Calculated properties

Compound & Space group & System & Functional & V/N [Å³/atom] & experimental value \\
\hline
TiV3O8 & Cc & - & r2SCAN+U & 11.6 & - \\
Hf5ZrMnCd5 & Imm2 & - & PBEsol & 19.7 & - \\
C8H5ClN4 & P-1 & at 1.5 GPa & r2SCAN+D3(BJ) & 9.9 & C8H5ClN4 (P-1) at ambient pressure: volume 11.48 Å³/atom (187 K, diffraction) \\
trigonal In$_{4}$NP$_{2}$As & P3m1, trigonal & - & r2SCAN & 23.7 & - \\
tetragonal Be$_{2}$CuScTe$_{4}$ & I$\bar{4}$2m, tetragonal & - & PBEsol & 25.6 & - \\
Au3Hg & Pm-3m & - & PBEsol & 17.8 & - \\
Y2CuNi & P4/mmm & - & r2SCAN+rVV10 & 19.7 & - \\
tetragonal Ca$_{2}$MgNP & P4/mmm, tetragonal & - & WC & 18.4 & - \\